composition & method & linear thermal expansion coefficient [10⁻⁶/K] \\
\hline
Ca5P3O12.025F0.975H0.025 (P63/m, 293 K) & experiment & 11 \\